Crystal	Symmetry	Case	Method	Remark	Result	experiment
ZrRuFeSn	F-43m	-	HSEsol	-	lowest Γ-point phonon frequency excluding acoustic modes (imaginary reported as negative) 202.7 1/cm	-
trifluorophosphine sulfide	Pmn2₁	external pressure of 1 GPa	rVV10	-	lowest Γ-point phonon frequency excluding acoustic modes (imaginary reported as negative) 47.96 1/cm	-
Ta₂V₂CN	Imm2	-	PET-OMat-S (machine-learned potential)	-	lowest Γ-point phonon frequency excluding acoustic modes (imaginary reported as negative) 117.2 1/cm	-
Ba2CoZnO2Se2	P3m1	on the lattice of Sr2CoZnO2Se2	r2SCAN meta-GGA	-	lowest Γ-point phonon frequency excluding acoustic modes (imaginary reported as negative) 63.41 1/cm	-
Ti₄PtCu	P4/mmm	-	r2SCAN meta-GGA	-	lowest Γ-point phonon frequency excluding acoustic modes (imaginary reported as negative) 95.06 1/cm	-
VC2	P6/mmm	on the lattice of VB2	HSE06 hybrid DFT	doubtful	lowest Γ-point phonon frequency excluding acoustic modes (imaginary reported as negative) -576.6 1/cm	-
Ag₂CuAsS₄	I-4	-	DFT (PBEsol)	-	lowest Γ-point phonon frequency excluding acoustic modes (imaginary reported as negative) 20.97 1/cm; average lattice thermal conductivity at 300 K 0.609 W/mK; phonon thermal conductivity κph in the plane normal to c at 300 K 0.642 W/mK; c-axis κ_lat at 300 K 0.545 W/mK; isotropic average of the lattice thermal conductivity tensor at 300 K in the absence of isotopic disorder 0.610 W/mK	-
PtCuGa2	I-4m2	-	r2SCAN meta-GGA	-	lowest Γ-point phonon frequency excluding acoustic modes (imaginary reported as negative) 98.21 1/cm	-
Zr3Mo3N4	R32	-	DFT (PBEsol)	-	lowest Γ-point phonon frequency excluding acoustic modes (imaginary reported as negative) 151.2 1/cm; ρph(300 K) in the ab plane 71.35 μΩ-cm; e-ph resistivity at 300 K (I ∥ c) 58.69 μΩ-cm; electron-phonon coupling constant λ 0.586; electronic mean free path at T = 300 K 2.631 nm	-
Fe₂CoNi₄	I4/mmm	-	MEAM (force field)	-	lowest Γ-point phonon frequency excluding acoustic modes (imaginary reported as negative) 73.28 1/cm	-
ordered ZnS₀.₅Te₀.₅	P3m1	+3% strain applied along the [11-20] axis	Stillinger-Weber (force field)	-	lowest Γ-point phonon frequency excluding acoustic modes (imaginary reported as negative) 49.41 1/cm	-
RbAlAsH	P3m1	-	DFT (PBEsol)	-	lowest Γ-point phonon frequency excluding acoustic modes (imaginary reported as negative) 82.78 1/cm; ⟨ε∞⟩ 6.347; isotropically averaged refractive index n(λ → ∞) 2.519	-
chalcopyrite zinc tin diphosphide	-	-1.5% strain applied along the [110] axis	DFT (PBEsol)	-	lowest Γ-point phonon frequency excluding acoustic modes (imaginary reported as negative) 78.89 1/cm; average lattice thermal conductivity at 300 K 38.78 W/mK; phonon thermal conductivity κph in the plane normal to c at 300 K 37.69 W/mK; c-axis κ_lat at 300 K 40.97 W/mK; isotropic average of the lattice thermal conductivity tensor at 300 K in the absence of isotopic disorder 44.92 W/mK	unstrained ZnSnP2 (I-42d): thermal conductivity 4.2 W/(m K) (polycrystal, 300 K, flash thermal diffusivity)
WMoSi2C4	P3m1	-	PET-OMat-S (machine-learned potential)	-	lowest Γ-point phonon frequency excluding acoustic modes (imaginary reported as negative) 53.85 1/cm	-
Zr₃GeO₈	I-42m	-	r2SCAN meta-GGA	-	lowest Γ-point phonon frequency excluding acoustic modes (imaginary reported as negative) 133.5 1/cm; ⟨ε∞⟩ 4.784; isotropically averaged refractive index n(λ → ∞) 2.187; linear birefringence (e-ray index minus o-ray index) -0.086	-
WMoRu₄Ir₂	Amm2	-	PET-OMAD-S (machine-learned potential)	-	lowest Γ-point phonon frequency excluding acoustic modes (imaginary reported as negative) 99.11 1/cm	-
Ba₂Ca₂As₂O	I4/mmm	-	r2SCAN meta-GGA	-	lowest Γ-point phonon frequency excluding acoustic modes (imaginary reported as negative) 68.76 1/cm; average lattice thermal conductivity at 300 K 3.481 W/mK; phonon thermal conductivity κph in the plane normal to c at 300 K 4.292 W/mK; isotropic average of the lattice thermal conductivity tensor at 300 K in the absence of isotopic disorder 3.506 W/mK	-
L1₂-ordered Pt₃Ag	-	+1.6% strain applied along the [001] axis	rVV10	-	lowest Γ-point phonon frequency excluding acoustic modes (imaginary reported as negative) 109.9 1/cm	-
Ba₂HfZrO₆	Fm-3m	-3% isotropic strain within the (001) plane	DFT (PBEsol)	-	lowest Γ-point phonon frequency excluding acoustic modes (imaginary reported as negative) -133.4 1/cm	-
CdSnS₂	Amm2	-	rVV10	-	lowest Γ-point phonon frequency excluding acoustic modes (imaginary reported as negative) 35.42 1/cm	-
AgGaSn₂	P4/mmm	-	optPBE-vdW	-	lowest Γ-point phonon frequency excluding acoustic modes (imaginary reported as negative) 35.24 1/cm	-
Y3Ni2Au	P4/mmm	on the lattice of Y3Ni2Cu	DFT (PBEsol)	-	lowest Γ-point phonon frequency excluding acoustic modes (imaginary reported as negative) 55.23 1/cm	-
magnesium silicon diphosphide	Pna2₁	-	DFT (PBEsol)	-	lowest Γ-point phonon frequency excluding acoustic modes (imaginary reported as negative) 85.68 1/cm	-
Lu2S2BrI	Pmm2	-	PET-OMat-S+D3(BJ) (machine-learned potential)	-	lowest Γ-point phonon frequency excluding acoustic modes (imaginary reported as negative) 41.69 1/cm	-